- monoclinic Mg3FeAl8Si10O36 [C2]: r2SCAN+U formation energy relative to the convex hull 3 meV/atom, density 2.55 g/cm^3
- Si3SbAs2 [C2/m], (20-1) surface: r2SCAN+D4 surface ionization potential 5.25 eV
- triclinic CuZnW2O8 [P1]: r2SCAN valence-band hole effective mass at an angle of 15° to a 5.4 m₀, hole effective mass mh* at 13° to the [1−1−1] axis 13 m₀
- tetragonal W2RhIr9 [P4/mmm]: r2SCAN formation energy from the elements -0.23 eV/atom
- SiO2 [Ibam], -1.2% biaxial strain in the (010) plane: r2SCAN lowest ω_opt(Γ) (< 0 if imaginary) -60.68 cm⁻¹, average high-frequency dielectric constant 2.367, long-wavelength index of refraction (isotropic average) 1.538 [measured: unstrained SiO2 (phase not stated): electronic permittivity 2.3 (from n squared); unstrained SiO2 (quartz, P3121): refractive index 1.543 (single crystal, at 755 nm)]
- trigonal hafnium molybdate [P-3m1]: HSE06 calculated energy band gap of an isolated layer 4.95 eV
- β-gallium sesquiselenide [Cc], O_Se defect, site 4a at 0.13 0.41 0.36, in the growth that favours it most: r2SCAN with HSE06 band edges formation energy with the Fermi level at midgap 0.72 eV
- monoclinic Li2CeNdSe4 [P2/m]: r2SCAN+rVV10 shifted to the HSE06 gap (remark: 4f levels left out) calculated energy difference ΔE (absorption onset minus band gap) 0.36 eV, photon energy at which the direct absorption coefficient reaches 10 μm⁻¹ 4.34 eV, coefficient of direct absorption for 589 nm light 0.00 per μm, maximum theoretical PV efficiency for a 0.5-micrometer-thick absorber (direct absorption only) 9.6 %
- trigonal Fe7Al2 [P-3m1]: MACE-MPA-0 (machine-learned potential) incompressibility 173 GPa
- monoclinic diyttrium triselenide [C2/m]: r2SCAN+rVV10 first-order pressure coefficient of the electronic gap -80.7 meV/GPa, calculated band-gap deformation potential dE_g/d ln V 3.74 eV, calculated volume deformation potential of the minimum direct band gap 1.52 eV, inverse volume compressibility 46.3 GPa
- triclinic Cs2SiO2(OH)2 [P-1]: r2SCAN O 2p orbital occupancy per atom 5.2, occupied O 2p band center relative to the valence band maximum -2.27 eV
- trigonal RbInSbH [P3m1]: r2SCAN+D3(BJ) (remark: without LO-TO splitting) top zone-centre optical mode 1440 cm⁻¹
- monoclinic InWO2 [C2/m]: r2SCAN+U electric field gradient (EFG) Vzz at oxygen nuclei -1.54 ×10²¹ V/m², quadrupole asymmetry parameter for oxygen 0.80, O NQCC (absolute value) 0.950 MHz, maximum oxygen nuclear quadrupole resonance (NQR) frequency 0.260 MHz
- elemental silicon-I(311) surface, 13.1 Å film, hydrogen-capped: HISS calculated Eg 1.95 eV [measured: bulk Si (diamond cubic, Fd-3m): band gap 1.1 eV]
- TlSrCdBr5 [C2/c]: r2SCAN+rVV10 electric field gradient (EFG) Vzz at thallium nuclei 14.3 ×10²¹ V/m², quadrupole asymmetry parameter for thallium 0.21, electric field gradient (EFG) Vzz at strontium nuclei -4.91 ×10²¹ V/m², quadrupole asymmetry parameter for strontium 0.09, Sr NQCC (absolute value) 36.2 MHz, maximum strontium nuclear quadrupole resonance (NQR) frequency 6.03 MHz
- a-Al0.77Ba0.15B0.08O0.79N0.42: r2SCAN (remark: a learned potential made the glass) static dielectric constant ε0 9.848
- AgVCl5 [C2/c]: r2SCAN+U+rVV10 electric field gradient (EFG) Vzz at silver nuclei -17.5 ×10²¹ V/m², quadrupole asymmetry parameter for silver 0.19, electric field gradient (EFG) Vzz at vanadium nuclei 7.59 ×10²¹ V/m², quadrupole asymmetry parameter for vanadium 0.28, V NQCC (absolute value) 9.54 MHz, maximum vanadium nuclear quadrupole resonance (NQR) frequency 2.03 MHz
- cubic Ra2MgRuO6 [Fm-3m]: r2SCAN Drude plasma frequency 0.91 eV, RMS Fermi velocity 1.09 ×10⁵ m/s, ρ·λ 71.9 ×10⁻¹⁶ Ω m²
- Mg5In4 [I4/mmm]: r2SCAN absorptive part of the interband relative permittivity at 3 eV 4.5, absorptive part of the interband relative permittivity at 5 eV 0.90
- tetragonal HfZrCo2 [P4/mmm]: r2SCAN total DOS at the Fermi energy calculated with SOC 0.44 per eV per atom, cohesive energy with SOC 5.58 eV/atom
- alpha-NaCuPO4: r2SCAN and HSE06 elastic tensor component C44 36.1 GPa, elastic tensor component C55 41.5 GPa, elastic tensor component C66 40.3 GPa
- Mg2La3Pt2AuIn [Amm2]: r2SCAN+SOC mean density of states in a window of roughly ±0.4 eV centred on EF 0.664 states/eV per atom
- trigonal CaInAlF6 [P312], mobile electrons: HSE06 + SOC largest ratio of power factor to scattering time at room temperature 12 ×10¹⁰ W/(m K² s), largest ratio of power factor to scattering time at 600 K 27 ×10¹⁰ W/(m K² s), largest ratio of power factor to scattering time at 900 K 39 ×10¹⁰ W/(m K² s)
- trigonal AgMgCrF6 [P-31c]: r2SCAN+U mean atomic volume 13.5 Å³/atom
- monoclinic K3GdCl6 [P21/c]: r2SCAN+rVV10 magnetization 0.27 T
- monoclinic barium superoxide [C2]: r2SCAN elastic tensor component C44 14.9 GPa, elastic tensor component C55 23.6 GPa, elastic tensor component C66 20.5 GPa, elastic tensor component C15 17.3 GPa, elastic tensor component C25 -5.9 GPa, elastic tensor component C35 5.5 GPa
- cubic V8C7 [P4332], neutral v_V defect, site 24e at 0.11 0.13 0.88, V-rich: r2SCAN defect formation enthalpy ΔHf 4.50 eV
- monoclinic Ba4CuInS6 [P21/c]: r2SCAN+rVV10 elastic tensor component C46 2.0 GPa
- C6H4N3NaO3S [P21/c]: r2SCAN+rVV10 elastic tensor component C44 10.9 GPa, elastic tensor component C55 7.0 GPa, elastic tensor component C66 4.3 GPa, elastic tensor component C15 9.3 GPa, elastic tensor component C25 -1.1 GPa, elastic tensor component C35 2.4 GPa
- tetragonal Be5Te3Se2 [I-4m2], V_Se defect: r2SCAN with HSE06 band edges luminescence band width at room temperature for capture of an electron by the defect with charge +2 0.35 eV
- triclinic LiI2Br [P1]: r2SCAN+rVV10 shifted to the HSE06 gap calculated energy difference ΔE (absorption onset minus band gap) 0.51 eV, photon energy at which the direct absorption coefficient reaches 10 μm⁻¹ 2.59 eV, coefficient of direct absorption for 589 nm light 0.068 per μm, maximum theoretical PV efficiency for a 0.5-micrometer-thick absorber (direct absorption only) 12.5 %
- cubic FeGa [Pm-3m]: the learned potential PET-OMATPES, at its own relaxed structure and not DFT's V0 (MLIP-relaxed structure) 12.63 Å³/atom, formation energy ΔEf with structures relaxed and evaluated by a machine-learned interatomic potential 0.093 eV/atom, MLIP energy above competing phases (MLIP-relaxed structures) 213 meV/atom [measured: FeGa (R-3m): volume 13.33 Å³/atom (diffraction)]